Simulation summary

Task: estimate the r2SCAN result for CoGa2Al6 (Immm, #71) (remark: metallic, and in good metals electrons carry most of the heat).
Answer: Pugh's ratio B/G 1.84, longitudinal elastic wave velocity (v_l) 6.27 km/s, transverse sound velocity 3.52 km/s, mean sound velocity v_m 3.92 km/s, Debye temperature (Θ_D) 454 K and minimum lattice thermal conductivity 1.1 W/m-K

Task: estimate the r2SCAN result for zinc blende BN.
Answer: E_f -1.3 eV/atom
Experiment gives it a formation enthalpy of -266.9 kJ/mol (powder, 298.15 K, fluorine bomb calorimetry).

Task: estimate the r2SCAN result for AgPtF6 (P-1, #2).
Answer: average volume of silver atoms by Bader partitioning 15.6 Å³, average volume of platinum atoms by Bader partitioning 12.0 Å³ and average volume of fluorine atoms by Bader partitioning 13.6 Å³

Q: What does HSE06 give for KZnScTe3 (Cmcm)?
A: The atomic volume is 32 Å³ per atom.

Q: What does r²SCAN+rVV10 give for a-Hf0.83Pb0.12Si0.05O1.88 (remark: a learned potential made the glass; this method failed its lab check; its conductivities tend to be low)?
A: The harmonic (Allen-Feldman) thermal conductivity at 100 K is 0.359 W/m-K, the harmonic (Allen-Feldman) thermal conductivity at 150 K is 0.491 W/m-K, the harmonic (Allen-Feldman) thermal conductivity at 200 K is 0.592 W/m-K, the harmonic (Allen-Feldman) thermal conductivity at 250 K is 0.667 W/m-K, the harmonic (Allen-Feldman) thermal conductivity at 400 K is 0.788 W/m-K and the harmonic (Allen-Feldman) thermal conductivity at 500 K is 0.826 W/m-K.

Q: What does r2SCAN give for In6PAs4Sb (P3m1) (remark: without LO-TO splitting)?
A: The highest optical phonon frequency at Γ is 310 cm⁻¹.

Q: What does r2SCAN give for Hf2GeSi (Amm2, #38)?
A: The unscreened Drude plasma energy is 3.50 eV, the minimum Drude plasma frequency over polarization directions is 3.31 eV, the lowest plasmon energy is 18.91 eV, the percentage of solar radiation absorbed by an opaque slab is 45 %, the luminous transmittance of a 10 nm thick film is 25 % and the width of the hyperbolic frequency range is 0.00 eV.

Q: What does r²SCAN+U and HSE06 give for Ca2TaWO6 (P21/c, #14)?
A: The ω_LO,max is 717 cm⁻¹.